| formula | symmetry | case | functional | result | experiment |
|---|---|---|---|---|---|
| Sc3PdIn3Ge2 | P-62m | - | r2SCAN meta-GGA | shear modulus 35.7 GPa; modulus of elasticity in tension 94.8 GPa; Poisson's ratio 0.33; crystallographic density D_x 6.74 g/cm3; bulk modulus B 91.5 GPa; elastic anisotropy (universal index) 1.3 | - |
| Sr3EuCl8 | I4/mmm | - | r2SCAN+rVV10 | shear modulus 15.8 GPa; modulus of elasticity in tension 42.0 GPa; Poisson's ratio 0.33; crystallographic density D_x 3.47 g/cm3; bulk modulus B 40.2 GPa; elastic anisotropy (universal index) 1.3 | - |
| La2PdN | Cmcm | - | r2SCAN meta-GGA | shear modulus 35.3 GPa; modulus of elasticity in tension 93.1 GPa; Poisson's ratio 0.32; crystallographic density D_x 7.54 g/cm3; bulk modulus B 84.8 GPa; elastic anisotropy (universal index) 0.16 | - |
| MgAl | P4/mmm | - | r2SCAN meta-GGA | shear modulus 37 GPa; modulus of elasticity in tension 93 GPa | - |
| MAB phase Mn2AlB2 | Cmmm | - | r2SCAN meta-GGA | shear modulus 140 GPa; modulus of elasticity in tension 313 GPa; Poisson's ratio 0.12; crystallographic density D_x 5.49 g/cm3; bulk modulus B 130 GPa; elastic anisotropy (universal index) 0.48 | shear modulus 102 GPa (with 9 to 12 vol% of impurity phases, at 300 K, by resonant ultrasound spectroscopy, on a polycrystal), Young's modulus 243 GPa (with 9 to 12 vol% of impurity phases, at 300 K, by resonant ultrasound spectroscopy, on a polycrystal), Poisson's ratio 0.19 (polycrystal, 97.2% dense, 300 K) |
| Cr₂MnC₃ | P6̄2m | ISPIN = 1 | r2SCAN meta-GGA | shear modulus 267 GPa; modulus of elasticity in tension 646 GPa | - |
| Br | Cmce | - | r2SCAN+rVV10 | shear modulus 9.3 GPa; modulus of elasticity in tension 23.2 GPa; Poisson's ratio 0.24; crystallographic density D_x 4.35 g/cm3; bulk modulus B 13.5 GPa; elastic anisotropy (universal index) 3.9 | density 4.05 g/cm³ (solid), bulk modulus 14.3 GPa (solid) |
| V₆IrPt | Pm3̄ | - | r2SCAN meta-GGA | shear modulus 121 GPa; modulus of elasticity in tension 311 GPa; Poisson's ratio 0.29; crystallographic density D_x 10.6 g/cm3; bulk modulus B 246 GPa; elastic anisotropy (universal index) 0.24 | - |
| ScHBr₂ | P6₃/mmc | - | r2SCAN meta-GGA | shear modulus 14 GPa; modulus of elasticity in tension 35 GPa | - |
| CoAu2F8 | P21/c | - | r2SCAN+U | shear modulus 15.5 GPa; modulus of elasticity in tension 39.1 GPa; Poisson's ratio 0.26; crystallographic density D_x 6.52 g/cm3; bulk modulus B 25.7 GPa; elastic anisotropy (universal index) 1.4 | - |
| FePt₈ | I4/mmm | - | r2SCAN meta-GGA | shear modulus 87.0 GPa; modulus of elasticity in tension 235 GPa; Poisson's ratio 0.35; crystallographic density D_x 19.9 g/cm3; bulk modulus B 261 GPa; elastic anisotropy (universal index) 0.45 | - |
| KBiTc₂O₆ | Pmn2₁ | - | r2SCAN+rVV10 | shear modulus 72 GPa; modulus of elasticity in tension 187 GPa | - |
| TiVON | P4/mmm | - | r2SCAN meta-GGA | shear modulus 138 GPa; modulus of elasticity in tension 348 GPa | - |
| Ga₄Al₂O₉ | P3̄c1 | - | r2SCAN meta-GGA | shear modulus 119 GPa; modulus of elasticity in tension 308 GPa | - |
| Li₃Mg₂Ni₂RuO₈ | Fmm2 | - | r2SCAN+U | shear modulus 91 GPa; modulus of elasticity in tension 225 GPa | - |
| AgAuBr₃ | C2/m | - | r2SCAN+rVV10 | shear modulus 4 GPa; modulus of elasticity in tension 12 GPa | - |
| orthorhombic InVO₄ | - | - | r2SCAN meta-GGA | shear modulus 45.2 GPa; modulus of elasticity in tension 116 GPa; Poisson's ratio 0.28; crystallographic density D_x 4.69 g/cm3; bulk modulus B 80.8 GPa; elastic anisotropy (universal index) 0.44 | bulk modulus 69 GPa (powder, synchrotron X-ray diffraction in a diamond-anvil cell); InVO4 (phase not stated): density 4.61 g/cm³ (crystalline phase) |
| BaPtTeO₆ | P312 | - | r2SCAN meta-GGA | shear modulus 40.6 GPa; modulus of elasticity in tension 108 GPa; Poisson's ratio 0.33; crystallographic density D_x 6.62 g/cm3; bulk modulus B 97.3 GPa; elastic anisotropy (universal index) 0.86 | - |
| WCrIr₂ | Pmm2 | - | r2SCAN meta-GGA | shear modulus 164 GPa; modulus of elasticity in tension 415 GPa; Poisson's ratio 0.27; crystallographic density D_x 18 g/cm3; bulk modulus B 295 GPa; elastic anisotropy (universal index) 0.18 | - |
| Ti₆Ta₂Co₁₇Al₆Si | Fm3̄m | - | r2SCAN meta-GGA | shear modulus 113 GPa; modulus of elasticity in tension 284 GPa | - |
| CsZn4As3 | P4/mmm | - | r2SCAN meta-GGA | shear modulus 24 GPa; modulus of elasticity in tension 59 GPa | - |
| CuB2O4 | I-42d | - | r2SCAN meta-GGA | shear modulus 114 GPa; modulus of elasticity in tension 284 GPa; Poisson's ratio 0.25; crystallographic density D_x 4.01 g/cm3; bulk modulus B 189 GPa; elastic anisotropy (universal index) 0.12 | density 3.859 g/cm³ (298 K) |
| CaPd₂Sb₂ | P4/nmm | - | r2SCAN meta-GGA | shear modulus 12.5 GPa; modulus of elasticity in tension 35.8 GPa; Poisson's ratio 0.43; crystallographic density D_x 7.29 g/cm3; bulk modulus B 84.9 GPa; elastic anisotropy (universal index) 0.71 | - |
| BaIrF₆ | R3̄ | - | r2SCAN meta-GGA | shear modulus 25.2 GPa; modulus of elasticity in tension 63.3 GPa; Poisson's ratio 0.26; crystallographic density D_x 6.43 g/cm3; bulk modulus B 42.9 GPa; elastic anisotropy (universal index) 0.41 | - |